DFT results

1. L12 LaPd3 (Pm-3m), -2.4% biaxial strain in the (001) plane: PET-OMAD-S (machine-learned potential) volume 17.5 Å³ per atom; vs measured: unstrained LaPd3 (Pm-3m): volume = 18.85 Å³/atom (diffraction)
2. SnBr2 (Pnma): r2SCAN+rVV10 volume 34.3 Å³ per atom
3. Li3TaS4 (P-43m): HSE06 volume 28.2 Å³ per atom
4. BiCdS2Br (C2/m): r2SCAN bulk modulus 39 GPa
5. γ-CuI: PBEsol bulk modulus 51 GPa; vs measured: bulk modulus = 35.5 GPa
6. antifluorite Na2S, biaxial ε∥ = -1%, (001) plane: MACE-MPA-0+D3(BJ) (machine-learned potential) energy relative to the unstrained cell 0.992 meV/atom, mean in-plane stress, positive in tension -0.715 GPa
7. ordered Na0.5Li0.5Si (C2/c): r2SCAN density 1.68 g/cm³, energy above competing phases 31 meV/atom, cohesive energy 3.11 eV/atom
8. chalcopyrite AgInS2 (I-42d): HSE06@PBE theoretical smallest direct gap 1.372 eV; vs measured: band gap = 1.87 eV (tetragonal chalcopyrite)